Calculated properties

compound; space group; case; functional; remark; result; lab value
CsCuLa2Se4; Cmcm; -; AMSET without the carriers' screening of phonons (r²SCAN's bands fitted to HSE06's, with spin-orbit coupling); -; "μ_e (AMSET, 600 K) 7 cm²/Vs; maximum n-type power factor at 600 K (AMSET) 3.1 μW/(cm K²); thermoelectric power from AMSET for 10¹⁹ electrons/cm³ at 600 K -352 μV/K; peak n-type ZT at 600 K with an assumed lattice thermal conductivity 0.16; electron drift mobility along the second-best axis at T = 600 K from AMSET 5 cm²/Vs; polar optical phonon scattering rate of electrons in the pure crystal at 600 K 355.2 per ps"; -
As3Cd4Cs(001) slab; P4/mmm; top layer half a layer of Cs, then As; r²SCAN+rVV10; -; displacement of surface cesium atoms away from the middle of the slab -0.40 Å; -
Bi6CaO20V4; P-1; cobalt replacing vanadium, 2i position, fractional coordinates 0.34, 0.38, 0.25; r²SCAN with HSE06 band edges; -; "no. of unpaired e⁻ (charge +2) 2; no. of unpaired e⁻ (charge 0) 4; no. of unpaired e⁻ (charge -1) 5; no. of unpaired e⁻ (charge -2) 4; no. of unpaired e⁻ (charge -3) 3"; -
AlCaLa; P63/mmc; -; DFT-r2SCAN; -; ΔH_f -0.33 eV atom⁻¹; -
zircon-type HfO4Si; -; -; DFT-r2SCAN; -; "sum of the elastic compliance constants s11 and s12 at 0 K 2.45 1/TPa; compliance coefficient S13 (0 K) -0.77 1/TPa; compliance coefficient S33 (0 K) 2.52 1/TPa"; -
CaH2; Fm-3m; -; DFT-r2SCAN; -; "G-modulus 34 GPa; Young's modulus E 82 GPa"; -
AuSiY(11-20) slab; P-6m2; 6.4 Å thin film; MS1; doubtful: it includes the strain energy of another functional's geometry; surface energy σ 1.48 J m⁻²; -
Y2Rh6BC; Fm-3m; -; DFT-r2SCAN; -; "bare intraband plasma frequency ħω_p 3.07 eV; first (lowest) plasmon energy 12.58 eV; percentage of solar radiation absorbed by an opaque slab 47 %; luminous transmittance of a 10 nm thick film 16 %; average imaginary part of the interband relative permittivity (800–2500 nm) 14"; -
AuScZr2; P4mm; -; DFT-r2SCAN; -; calculated bandgap 0.00 eV; -
CuNi4Pt; Cmmm; -; DFT-r2SCAN; -; net magnetic moment μ 0.53 μ_B/atom; -
Mg2MnTe3; Cc; -; r²SCAN+rVV10 shifted to the HSE06 gap; -; "direct absorption onset at α = 1 μm⁻¹ 3.41 eV; calculated E_onset − E_g 0.18 eV; direct absorption onset at α = 10 μm⁻¹ 3.57 eV; α at 589 nm (direct transitions only) 0.00 per μm; ideal solar cell efficiency η (thickness L = 0.5 μm, direct absorption) 1.7 %"; -
MgZnS2; P-4m2; Li on Zn's site; r²SCAN with HSE06 band edges; further charges may be stable; 300 K emission peak width (FWHM) for capture of a CBM electron by the 0 charge state 0.44 eV; -
Ag2ClI5Na4; C2/m; -; SevenNet-l3i5 (machine-learned potential); -; ΔH_f -1.06 eV atom⁻¹; -
FeLa2O7Sb; Imma; -; r²SCAN+SOC; -; "MAE/V 0.081 MJ/m³; magnetic anisotropy energy (MAE) 0.075 meV per magnetic atom"; -
AlCr4MnS8; F-43m; -; DFT-r2SCAN; -; "Mn RMS displacement per axis at 0 K 0.046 Å; Al RMS displacement per axis at 0 K 0.051 Å; Cr RMS displacement per axis at 0 K 0.042 Å; S RMS displacement per axis at 0 K 0.049 Å"; -
Ba2Cl2MgS2; I4/mmm; -; rev-vdW-DF2; -; mean atomic volume 28.3 Å3/atom; -
Ge2La6Si; Immm; -; DFT-r2SCAN; -; "ε″ (interband, 3 eV) 13; ε″ (interband, 5 eV) 7.3"; -
AuK2P; Cmcm; 300 K; r²SCAN+rVV10; -; "a-axis κ_ph within one 100 nm crystallite 1.3 W m-1 K-1; phonon thermal conductivity in the b direction inside one 100 nm grain 0.99 W m-1 K-1; κ_L along c in a single 100 nm grain 1.2 W m-1 K-1"; -
B20 CoSi; P213; (111) surface, ending in Si over 3 Co; DFT-r2SCAN; -; electron work function 5.07 eV; CoSi (P213): work function 4.87 eV (polycrystal)
CuMoO4; P-1; -; DFT-r2SCAN; -; "G-modulus 38.1 GPa; Young's modulus E 97.5 GPa; ν 0.28; ρ 5.14 g/cm3; inverse volume compressibility 57.1 GPa; universal anisotropy 2.8"; bulk modulus 62 GPa (α, third-order Birch-Murnaghan fit, B' = 5.1, high-pressure powder XRD)
LuRu; Pm-3m; -; DFT-r2SCAN; -; "ρ 12.61 g/cm3; mean NN distance 2.869 Å; lattice parameter along the a axis 3.312 Å; average nearest-neighbor distance at the 8-coordinate Lu site 2.869 Å"; a = 3.329 Å (diffraction)
Ba2CaF14RhV2; C2/c; -; r²SCAN+U; without scattering by spins; "BTE-calculated LTC along the a axis at 300 K using r2SCAN+U 1.15 W m-1 K-1; lattice contribution to the thermal conductivity along b at 300 K (Peierls–Boltzmann equation, r2SCAN with a Hubbard U correction) 1.38 W m-1 K-1; lattice thermal conductivity along the c axis at 300 K (BTE, r2SCAN+U) 1.26 W m-1 K-1; largest eigenvalue of κ_lat (r2SCAN+U, phonon BTE, T = 300 K) 1.38 W m-1 K-1; directionally averaged isotopically pure lattice thermal conductivity κ_lat at 300 K from the Boltzmann transport equation with r²SCAN+U 1.26 W m-1 K-1"; -
Co3Ni4W; I4/mmm; -; DFT-r2SCAN; -; "W 5d orbital occupancy per atom 5.1; DOS-weighted average of E − E_F over occupied W 5d states -3.87 eV; Co 3d orbital occupancy per atom 7.7; DOS-weighted average of E − E_F over occupied Co 3d states -2.78 eV; Ni 3d orbital occupancy per atom 8.8; DOS-weighted average of E − E_F over occupied Ni 3d states -2.48 eV"; -
Hf2GaSb3; P-4m2; -; HISS; -; minimum optical phonon frequency ω_min at the Γ point (imaginary modes negative) 80.01 cm^-1; -